{"formula": "monoclinic hafnium oxide", "case": "complex of substitutional In on the Hf site and substitutional Nb on the Hf site (In_Hf–Nb_Hf)", "xc": "HSE06", "remark": "shallow levels aren't counted", "maximum stable charge [e]": 1, "min. stable charge state [e]": -2}
{"formula": "Hf₂Fe₃Sn", "sg": "P6₃/mmc, No. 194", "xc": "r2SCAN", "g(EF) [per eV per atom]": 0.50}
{"formula": "coloradoite (mercury telluride)", "case": "interchange of one Hg atom and one Te atom, charge: 0", "xc": "r²SCAN+rVV10", "formation energy of a close antisite pair [eV]": 2.82}
{"formula": "tetragonal potassium bifluoride", "case": "F vacancy defect (Vac_F), at the allowed chemical potentials that minimize its formation energy", "xc": "r²SCAN with HSE06 band edges", "formation energy in the +1 charge state with the Fermi level at the valence band maximum [eV]": -3.99, "formation energy in the 0 charge state with the Fermi level at the valence band maximum [eV]": 3.40, "formation energy in the -1 charge state with the Fermi level at the valence band maximum [eV]": 9.56}
{"formula": "ScNiPtZn", "sg": "F4̄3m, No. 216", "xc": "r2SCAN", "E_form [eV per atom]": -0.7}
{"formula": "U₂Co₆Al₁₉", "sg": "C2/m, No. 12", "xc": "r2SCAN", "modulus of the U atomic spin moment with SO coupling [Bohr magnetons]": 2.20}
{"formula": "TlAgLaCl₅", "sg": "C2/c, No. 15", "xc": "r²SCAN+rVV10", "Tl-site Vzz [×10²¹ V/m²]": 9.82, "quadrupole asymmetry parameter for thallium": 0.59, "Ag-site Vzz [×10²¹ V/m²]": -5.37, "quadrupole asymmetry parameter for silver": 0.27, "La-site Vzz [×10²¹ V/m²]": -6.54, "quadrupole asymmetry parameter for lanthanum": 0.72}
{"formula": "Y₄AlTe", "sg": "Pnma, No. 62", "xc": "r2SCAN", "Y 4d partial density of states at the Fermi level per eV per Y atom": 0.87, "Al 3p partial density of states at the Fermi level per eV per Al atom": 0.19, "Te 5s partial density of states at the Fermi level per eV per Te atom": 0.010, "Te 5p partial density of states at the Fermi level per eV per Te atom": 0.051}
{"formula": "C4H5BrN2O", "sg": "P-1", "case": "at 3 GPa", "xc": "PET-MAD-S 1.6+D3(BJ) (machine-learned potential)", "volume per atom [A^3/atom]": 9, "experiment": "C4H5BrN2O (P-1) at ambient pressure: volume 11.53 Å³/atom (293 K, diffraction)"}
{"formula": "GeSe2", "sg": "I-42d", "case": "neutral Ge vacancy, 30-atom cell", "xc": "r2SCAN", "mean outward relaxation of the nearest neighbours around the defect [Å]": -0.588, "largest atomic shift in the host crystal [Å]": 0.937}
{"formula": "Mg₄Sb₂O₉", "sg": "P1̄, No. 2", "xc": "r²SCAN shifted to the HSE06 gap", "RI (long-wavelength limit)": 1.80, "electronic part of the relative permittivity (εel)": 3.25, "optical constant n at 589 nm": 1.83, "long-wavelength Δn": 0.035, "birefringence Δn at 589 nm": 0.038, "Abbe number": 43}
{"formula": "Cr₂PdAu₆", "sg": "C2/m, No. 12", "xc": "r2SCAN", "stiffness matrix element C46 [GPa]": -2.0}
{"formula": "Co₂GaGe", "sg": "Fm3̄m, No. 225", "xc": "PBEsol", "volume per atom [A^3/atom]": 12}
{"formula": "C15 SrIr₂", "xc": "r2SCAN", "magnetic moment [μB/atom]": 0.2}
{"formula": "Pa₂O₂Se₂S", "sg": "R3̄m, No. 166", "xc": "r²SCAN+rVV10", "S-site Vzz [×10²¹ V/m²]": 3.62, "quadrupole asymmetry parameter for sulfur": 0.00, "S quadrupolar coupling magnitude [MHz]": 6.07, "highest ν_NQR(S) [MHz]": 3.04}
{"formula": "Rb₃Dy₂TmO₆", "sg": "C2/m, No. 12", "xc": "r2SCAN", "mean Bader charge on rubidium atoms [e]": 0.81, "mean Bader charge on dysprosium atoms [e]": 2.12, "mean Bader charge on thulium atoms [e]": 2.14, "mean Bader charge on oxygen atoms [e]": -1.47}
{"formula": "Mg₃Rh₂Pd", "sg": "P4/mmm, No. 123", "xc": "r2SCAN", "bare Drude plasma energy [eV]": 5.70, "minimum Drude plasma frequency over polarization directions [eV]": 5.30, "energy of the lowest plasmon mode [eV]": 15.01, "plasmonic FOM (−Re ε/Im ε) at 633 nm": 0.51, "total solar absorptance of an opaque surface [%]": 34, "visible light transmission (VLT) through a 10 nm film [%]": 31}
{"formula": "PbSn₄Se₅", "sg": "R3̄m, No. 166", "xc": "PET-MAD-S 1.6 (machine-learned potential)", "remark": "without LO-TO splitting", "highest Γ-point phonon frequency [cm^-1]": 174}
{"formula": "Zr₂VCrGe₂", "sg": "Immm, No. 71", "xc": "PBEsol", "volume per atom [A^3/atom]": 16}
{"formula": "CdZnTe₂", "sg": "P3m1, No. 156", "xc": "r²SCAN+rVV10 and r²SCAN", "Frohlich constant for electrons": 0.283, "stabilisation energy of the electron polaron [meV]": 6.4, "polaronic electron mass [m_0]": 0.11, "dimensionless Fröhlich hole–phonon coupling constant": 0.657, "stabilisation energy of the hole polaron [meV]": 15, "polaron effective mass mp* (holes) [m_0]": 0.82}
{"formula": "K₂Li₂ThS₄", "sg": "C2/m, No. 12", "xc": "r2SCAN", "lowest ω_opt(Γ) (< 0 if imaginary) [cm^-1]": 71.51, "average high-frequency dielectric constant": 4.036, "mean long-wavelength refractive index": 2.009}
{"formula": "Sb₉As₇Se₈₄ glass", "xc": "r²SCAN+rVV10", "remark": "a learned potential made the glass", "specific heat capacity in the harmonic approximation at 500 K [J/(g K)]": 0.297, "specific heat capacity in the harmonic approximation at 600 K [J/(g K)]": 0.299}
{"formula": "CaTi₂O₅", "sg": "Pbam, No. 55", "case": "substitutional Ni on the Ti site (Ni_Ti), Wyck. 4h, x/a = 0.12, y/b = 0.64, z/c = 0.5", "xc": "r²SCAN with HSE06 band edges", "remark": "further charges may be stable", "(0/−1) acceptor level above the valence band [eV]": 1.25, "(0/−1) acceptor level below the conduction band [eV]": 3.04, "(−1/−2) double acceptor level above the valence band [eV]": 2.66, "(−1/−2) double acceptor level below the conduction band [eV]": 1.63}
{"formula": "CaO₂ (calcium peroxide)", "sg": "Immm, No. 71", "xc": "r2SCAN", "lowest ω_opt(Γ) (< 0 if imaginary) [cm^-1]": 231.0}
{"formula": "Sm₂O₂(CN₂)", "sg": "P3̄m1, No. 164", "case": "hole transport", "xc": "HSE06", "Seebeck coefficient at 900 K and a carrier concentration of 1e+18 cm⁻³ [uV/K]": 836, "Seebeck coefficient at 900 K and a carrier concentration of 1e+19 cm⁻³ [uV/K]": 638, "Seebeck coefficient at 900 K and a carrier concentration of 1e+20 cm⁻³ [uV/K]": 439, "Seebeck coefficient at 900 K and a carrier concentration of 1e+21 cm⁻³ [uV/K]": 243}
{"formula": "C₄H₃BrN₂", "sg": "P2₁/c, No. 14", "xc": "r²SCAN+rVV10", "4p-projected electron count per Br site in the occupied bands": 5.0, "Br 4p-band center vs. VBM (occupied states) [eV]": -2.25}
{"formula": "Hf₃ZrN₂Te₂", "sg": "P3m1, No. 156", "xc": "r2SCAN", "DOS within ~0.2 eV of EF [states/eV per atom]": 0.387, "VRH shear modulus G [GPa]": 79.95, "Hill-averaged Young's modulus [GPa]": 203.4, "C11 [GPa]": 238.0, "C12 [GPa]": 91.25, "C13 [GPa]": 101.6}
{"formula": "Hf7O13(TeO3)", "sg": "P1", "xc": "r2SCAN", "magnetic moment [μB/atom]": 0.0}
{"formula": "Ba₂CdTe₃", "sg": "Pnma, No. 62", "xc": "r2SCAN", "mass density [g cm⁻³]": 5.56, "decomposition energy (negative if stable) [meV/atom]": 9, "crystal binding energy relative to isolated atoms [eV per atom]": 3.59}
{"formula": "PbSiO₄", "sg": "P2/c, No. 13", "xc": "r2SCAN", "calculated smallest direct gap [eV]": 1.368}
{"formula": "CaPd₃In₂", "sg": "P6₃/mmc, No. 194", "xc": "r2SCAN", "Ca 3d partial density of states at the Fermi level per eV per Ca atom": 0.28, "Pd 4d partial density of states at the Fermi level per eV per Pd atom": 0.20, "In 5s partial density of states at the Fermi level per eV per In atom": 0.077, "In 5p partial density of states at the Fermi level per eV per In atom": 0.49}
{"formula": "NaBr·2H₂O", "sg": "P2₁/c, No. 14", "xc": "r²SCAN+rVV10", "average vibrational frequency of the sodium atoms [cm^-1]": 180, "average vibrational frequency of the oxygen atoms [cm^-1]": 356, "average vibrational frequency of the hydrogen atoms [cm^-1]": 1637, "average vibrational frequency of the bromine atoms [cm^-1]": 80}